First-principles data

[HSE06 hybrid DFT] Nb2TiSiC4 (P3m1, #156), shear strain of +4.5% between the [1-100] and [0001] directions: calculated band gap = 0.00 eV
[r2SCAN+D4] Na2LaBiS4 (P2/m, #10), +1.5% [100] uniaxial strain: minimum optical phonon frequency ω_min at the Γ point (imaginary modes negative) = 44.26 cm⁻¹, average high-frequency dielectric constant = 5.956, long-wavelength refractive index n∞ averaged over polarisation directions = 2.440
[HSE06 + SOC] La4Zr3O12 (P-1, #2), p-type carriers: S (900 K, doping 1e+18 cm⁻³) = 846 μV/K, S (900 K, doping 1e+19 cm⁻³) = 647 μV/K, S (900 K, doping 1e+20 cm⁻³) = 449 μV/K, S (900 K, doping 1e+21 cm⁻³) = 252 μV/K
[r2SCAN+rVV10] C10H7BrN2 (P21/c): energy separation between the two highest valence bands = 0.00 eV
[the study of a defect (r2SCAN, along one configuration coordinate)] Ag2Ga2Se3S (C2), Pd on Ga's site: full width at half height of the defect luminescence band at 300 K = 0.30 eV, defect Huang-Rhys factor S = 21.8
[r2SCAN meta-GGA] HfNb31Ge15B (Cm, #8): crystal density = 8.47 g/cm3, energy relative to competing phases = 22 meV atom⁻¹, atomisation energy per atom = 6.14 eV atom⁻¹, DOS at EF = 0.36 per eV per atom
[DFT (PBEsol)] FeB-type TiSi (Pnma, #62), ε_biax = +1% in the (001) plane: ρ(300 K) = 20.7 μΩ cm [experiment: unstrained TiSi (B27, Pnma): resistivity 61 μΩ cm]
[DFT (PBEsol)] wurtzite-derived Mg2SbN3: average volume per atom = 13.6 Å³ per atom
[r2SCAN+U] CrTi(PO4)2 (P1, #1): elastic constant C24 = -8.4 GPa, elastic constant C25 = 8.5 GPa, elastic constant C26 = 16.1 GPa, elastic constant C34 = -10.6 GPa, elastic constant C35 = 17.0 GPa, elastic constant C36 = 5.5 GPa
[r2SCAN+rVV10] Ag2Bi2Al2S3Cl8 (P-62c, #190): magnitude of e²qQ/h at the Al site = 3.94 MHz, highest-frequency Al NQR line = 1.18 MHz, Vzz(S) = -8.11 ×10²¹ V/m², electric field gradient asymmetry η at the sulfur nucleus = 0.04, magnitude of e²qQ/h at the S site = 13.6 MHz, highest-frequency S NQR line = 6.81 MHz
[r2SCAN meta-GGA] ScZrNi2Al4 (Amm2): mean Sc Bader volume = 11.4 Å³, mean Zr Bader volume = 15.4 Å³, mean Ni Bader volume = 25.7 Å³, mean Al Bader volume = 11.8 Å³
[r2SCAN meta-GGA] double perovskite LiLa2IrO6, neutral vacancy on the oxygen sublattice, O-rich conditions: formation energy E_f = 3.54 eV
[r2SCAN+rVV10] Rb2Y2PaSe6 (C2/m, #12): ΔE to next VB (same spin) = 1.82 eV, energy distance to the opposite-spin VBM = 1.73 eV
[HSE06 hybrid DFT] baddeleyite (ZrO2), nitrogen–chlorine defect pair (N_O–Cl_O) (remark: Cl_O–N_O(+6) may not be converged; shallow levels aren't counted): most positive stable charge state = 6 e
[DD-RSH-CAM] Ba2InO3F (P4/nmm), Ba vacancy, site 2c at 0.25 0.25 0.38 (remark: further charges may be stable): charge-state transition level (2+/-) referenced to the VBM = 0.89 eV, charge-state transition level (2+/-) under the CBM = 4.21 eV, charge-state transition level (-/2-) referenced to the VBM = 1.48 eV, charge-state transition level (-/2-) under the CBM = 3.62 eV
[r2SCAN meta-GGA] Ti6CoNi2 (Amm2, #38): Vzz(Co) = 1.66 ×10²¹ V/m², electric field gradient asymmetry η at the cobalt nucleus = 0.28, magnitude of e²qQ/h at the Co site = 16.9 MHz, highest-frequency Co NQR line = 3.59 MHz, Vzz(Ni) = -2.33 ×10²¹ V/m², electric field gradient asymmetry η at the nickel nucleus = 0.19
[r2SCAN + SOC] Li2SrSiO4 (P3121), electrons: S (300 K, doping 1e+18 cm⁻³) = -438 μV/K, S (300 K, doping 1e+19 cm⁻³) = -246 μV/K, S (300 K, doping 1e+20 cm⁻³) = -92 μV/K, S (300 K, doping 1e+21 cm⁻³) = -21 μV/K
[SevenNet-l3i5 (machine-learned potential)] stannite Cu2CdSnSe4 (I-42m), C substituting for Se, 1 in 16: substitutional energy = 3.77 eV
[r2SCAN+rVV10 shifted to the HSE06 gap] Sr2SiSe2S2 (P21/m, #11): static index of refraction (electronic only) = 2.23, ε∞ = 4.96, index of refraction n for 589 nm light = 2.32, optical birefringence (λ → ∞) = 0.013, optical birefringence at 589 nm = 0.022, V-number = 19
[r2SCAN meta-GGA] L13 Pt3Cu: platinum 5d density of states at the Fermi energy per eV per platinum atom = 0.82, copper 3d density of states at the Fermi energy per eV per copper atom = 0.17
[HSE06 hybrid DFT] Ba2AuAs (R-3m, #166): calculated smallest direct gap = 1.197 eV
[DFT (PBEsol)] BaLaZn2Sn2 (P-3m1, #164): minimum optical phonon frequency ω_min at the Γ point (imaginary modes negative) = 64.56 cm⁻¹, phonon contribution to the basal-plane electrical resistivity at 300 K = 66.79 μΩ cm, phonon contribution to the c-axis resistivity at 300 K = 914.4 μΩ cm, EPC constant λ = 0.423, electron mean free path (EMFP) at 300 K = 3.717 nm
[r2SCAN meta-GGA] KAgTe (P4/nmm): minimum optical phonon frequency ω_min at the Γ point (imaginary modes negative) = 20.18 cm⁻¹
[MS-PBEl] Si5C3 (I-42m, #121), +1.5% [001] uniaxial strain: calculated band gap = 0.44 eV
[r2SCAN+rVV10] LaAlTe3 (C2/m): average phonon frequency of the La atoms = 95 cm⁻¹, average phonon frequency of the Al atoms = 270 cm⁻¹, average phonon frequency of the Te atoms = 98 cm⁻¹
[AM05] scheelite-type YVO4: calculated band gap = 2.81 eV [experiment: YVO4 (zircon, I41/amd): band gap 3.8 eV (single crystal, optical absorption and reflectance)]
[r2SCAN meta-GGA] Sr4AgIn3 (P4/mmm): Vzz(Ag) = -1.41 ×10²¹ V/m², electric field gradient asymmetry η at the silver nucleus = 0.00
[r2SCAN meta-GGA] Y3Mg3CuGe2 (P-62m, #189): yttrium 4d density of states at the Fermi energy per eV per yttrium atom = 0.40, copper 3d density of states at the Fermi energy per eV per copper atom = 0.018, germanium 4s density of states at the Fermi energy per eV per germanium atom = 0.002, germanium 4p density of states at the Fermi energy per eV per germanium atom = 0.087
[r2SCAN meta-GGA] SrO2 (C2/c, #15), 300 K: lattice thermal conductivity κL of an individual 100 nm crystallite along the a axis = 4.1 W/m-K, intragranular κ_lat along the b axis (grain size 100 nm) = 4.3 W/m-K, phonon thermal conductivity in the c direction inside one 100 nm grain = 4.0 W/m-K
[r2SCAN+U] Sr3ZnNiO6 (R-3c, #167): E above hull = 0.0 meV atom⁻¹, crystal density = 5.68 g/cm3
[r2SCAN meta-GGA] CrMn3 (P-4m2): Vzz(Cr) = 1.55 ×10²¹ V/m², electric field gradient asymmetry η at the chromium nucleus = 0.16, magnitude of e²qQ/h at the Cr site = 5.61 MHz, highest-frequency Cr NQR line = 2.82 MHz
[r2SCAN meta-GGA] SrRuGe (P4/nmm, #129): crystal density = 6.24 g/cm3, energy relative to competing phases = -9 meV atom⁻¹, atomisation energy per atom = 4.52 eV atom⁻¹, DOS at EF = 0.23 per eV per atom